Computed values

In₂GaN₃ (P-3m1, no. 164), (0001)-plane biaxial strain: +3%, cell clamped out of plane | GGA-PBEsol | mean distance to the nearest neighbour: 2.278 Å | shortest distance from Ga to its first shell of neighbours: 2.225 Å | longest distance from Ga to its first shell of neighbours: 2.225 Å
SrCaCu4S4 (P21/m) | r2SCAN+rVV10 | energy of formation: -1.1 eV per atom
HfNiGe (F-43m, no. 216), under biaxial strain of -2.4% in the (001) plane | GGA-PBEsol | mean electron mass: 0.64 electron masses
rock-salt SrS (Fm-3m), -0.5% uniaxial strain along [001] | PW91 | theoretical smallest direct gap: 2.877 eV [experiment: unstrained SrS (NaCl type, Fm-3m): smallest direct gap 4.83 eV (single crystal, 2 K, direct gap at X point)]
CsLuSn2O6 (Cmcm), gap: HSE06, wavelength: 589, thickness: 500 | an independent-particle absorption spectrum with spin-orbit coupling (r2SCAN, with HSE06's shift) | theoretical height of the onset of absorption above the band gap with spin-orbit coupling: 0.28 eV | refractive index at 589 nm with spin-orbit coupling: 1.74 | birefringence at 589 nm with spin-orbit coupling: 0.106
fluorite-type AuGa₂ | GGA-PBEsol | density of states within about 0.2 eV of the Fermi level: 0.308 states/eV per atom | mean Fermi velocity: 11.17 10⁵ m/s | Drude plasma energy (mean over directions): 7.641 eV | resistivity times mean free path, ρλ (mean over directions): 10.23 10⁻¹⁶ Ω m²
CsCl-type RuSi (Pm-3m) | GGA-PBEsol | volume: 12 Å³ per atom
LiMnO₄ (Cmcm, no. 63) | r²SCAN | density: 2.93 g/cm³ | cohesive energy: 4.20 eV/atom
Rb₂LiIrH₆ (Fm-3m, no. 225) | r2SCAN+rVV10 | net moment: 0.0 μB per atom
GaPO4 (Pnma) | r²SCAN | density: 4.24 g/cm³ | energy above competing phases: 43 meV/atom | cohesive energy: 5.20 eV/atom [experiment: GaPO4 (α-quartz homeotype, P3121): density 3.57 g/cm³ (single crystal, 298 K)]
Cs₂CaZnBr₆ (Fm-3m, no. 225) | HSE06@PBE | theoretical smallest direct gap: 3.656 eV
RaSnCl₆ (R-3m, no. 166) | r2SCAN+rVV10 | volume: 28 Å³ per atom
Ni₂Pd₂Be₃Al (P4/mmm, no. 123) | a learned potential, which relaxed it where DFT didn't | volume, as a learned potential alone relaxes it: 10.65 Å³ per atom | formation energy, as a learned potential alone relaxes it: -0.570 eV per atom | energy above rivals, as a learned potential alone relaxes it: 61 meV per atom
EuNiCu (Imma, no. 74) | r²SCAN | density: 9.20 g/cm³ | energy above competing phases: 20 meV/atom | cohesive energy: 3.69 eV/atom | states at Fermi level: 0.38 per eV per atom
AcHCl₂ (P6₃/mmc, no. 194) | rev-vdW-DF2 | exfoliation energy: 11.2 meV/Å²
ZrSiSe (P4/nmm, no. 129) | r²SCAN | density: 5.84 g/cm³ | energy above competing phases: -87 meV/atom | cohesive energy: 5.50 eV/atom | states at Fermi level: 0.08 per eV per atom [experiment: density 5.98 g/cm³ (tetragonal, X-ray density)]
Cs₃BaF₅ (P-6m2, no. 187) | r²SCAN | net moment: 0.0 μB per atom
layered LiCoO2 (R-3m), -2% biaxial strain in the (10-10) plane | WC | volume: 8 Å³ per atom [experiment: unstrained LiCoO2 (R-3m): volume 8.06 Å³/atom (diffraction)]
PbReO₃ (R-3c, no. 167) | r²SCAN | density: 11.51 g/cm³ | energy above competing phases: 107 meV/atom | cohesive energy: 5.16 eV/atom
Na₂TiO₃ (C2/c, no. 15) | r2SCAN+rVV10 | density: 3.00 g/cm³ | energy above competing phases: 13 meV/atom | cohesive energy: 5.31 eV/atom [experiment: Na2TiO3 (phase not stated): density 3.19 g/cm³]
LaYCo4P4 (C2/m) | SevenNet-0 (machine-learned potential) | lowest optical phonon at the zone centre (negative if imaginary): 76.55 cm⁻¹
LiCuCl2 (P3m1), (11-20) surface, 7.8 Å film | PBE+D3 (remark: doubtful: it includes the strain energy of another functional's geometry) | surface energy: 0.3 J/m²
zinc-blende GaAs, ε_[110] = +2.4%, uniaxial | LDA (remark: without LO-TO splitting) | top optical phonon: 272 cm⁻¹ [experiment: unstrained GaAs (F-43m): highest zone-centre phonon 267.5 cm⁻¹ (zone-centre TO phonon)]
NiBe₄Al (F-43m, no. 216), pH: 7 | a Pourbaix diagram (r2SCAN, with tabulated energies of ions and oxides) | driving force to decompose in water at pH 7 and 0 V: 2.83 eV per atom | share of its atoms other than O and H that dissolve or leave as gas at pH 7 and 0 V: 0.0 % | volume of the solids with oxygen that it turns into at pH 7 and 0 V, over its own: 1.4
BeSi₂As₂ (I-4m2, no. 119) | PBEsol, Reuss's bound at 300 K | Reuss bulk modulus at 300 K by PBEsol: 83 GPa
CsMgNbO4 (F-43m) | r²SCAN | net moment: 0.0 μB per atom
Ca4Mg4Co3H19 (R3) | an optimally tuned hybrid | theoretical band gap: 1.5 eV
Sr2CaI6 (P42/mnm) | r2SCAN+rVV10 | net moment: 0.0 μB per atom
LuTe (P-6m2, no. 187) | r²SCAN | net moment: 0.4 μB per atom
BaBi (P6₃/mmc, no. 194) | GGA-PBE | volume: 46 Å³ per atom
Ag₃VSe₄ (I-43m, no. 217) | GGA-PBEsol (remark: doubtful: the cell is unstable against strain in DFT) | elastic constant C11: 52.20 GPa | elastic constant C12: 65.27 GPa | elastic constant C44: 7.83 GPa
Rb2Bi2(SeO3)3F2 (Cm) | r²SCAN | shear modulus: 18 GPa | Young's modulus: 47 GPa